{"formula": "orthorhombic Sc5Pt2In4", "sg": "Pbam", "xc": "r2SCAN", "volume [Å³/atom]": 20.8}
{"formula": "monoclinic Ba2AcTaO6", "sg": "C2/m", "xc": "r2SCAN", "volume [Å³/atom]": 16.8}
{"formula": "tetragonal TaMo5Pt2", "sg": "P-4m2", "xc": "r2SCAN", "volume [Å³/atom]": 15.8}
{"formula": "rhombohedral germanium triphosphide", "sg": "R-3m", "observed": "volume = 17.81 Å³/atom (diffraction)", "xc": "PBEsol", "volume [Å³/atom]": 17.0}
{"formula": "hexagonal Ta4B7", "sg": "P-6m2", "xc": "PBE", "volume [Å³/atom]": 9.8}
{"formula": "Chevrel phase NaMo6S8", "xc": "r2SCAN", "volume [Å³/atom]": 18.6}
{"formula": "antifluorite rubidium sulphide", "case": "+2.25% uniaxial strain along [001]", "observed": "unstrained Rb2S (Fm-3m): volume = 37.31 Å³/atom (diffraction)", "xc": "PW91", "volume [Å³/atom]": 40.0}
{"formula": "ScVSi", "sg": "Pnma", "xc": "PBE", "volume [Å³/atom]": 16.5}
{"formula": "triclinic Zr4O2N3F3", "sg": "P1", "xc": "r2SCAN+D4", "volume [Å³/atom]": 12.3}
{"formula": "triclinic In2(BF4)F", "sg": "P-1", "xc": "r2SCAN", "volume [Å³/atom]": 16.9}
{"formula": "trigonal LiCdGaF6", "sg": "P-31c", "xc": "r2SCAN", "volume [Å³/atom]": 11.8}
{"formula": "TaWAl4", "sg": "P4/mmm", "xc": "r2SCAN", "volume [Å³/atom]": 15.7}
{"formula": "niccolite (nickel arsenide)", "case": "+1.5% uniaxial strain along [0001]", "observed": "unstrained NiAs (P63/mmc): volume = 14.07 Å³/atom (diffraction)", "xc": "CHGNet 0.3.0 (machine-learned potential)", "volume [Å³/atom]": 14.4}
{"formula": "rhombohedral MgAu4As2", "sg": "R-3m", "xc": "r2SCAN", "volume [Å³/atom]": 25.5}
{"formula": "tetragonal Na5As2H", "sg": "P4mm", "xc": "PBEsol", "volume [Å³/atom]": 22.1}
{"formula": "rhombohedral AgScS2", "sg": "R-3m", "xc": "r2SCAN", "volume [Å³/atom]": 19.4}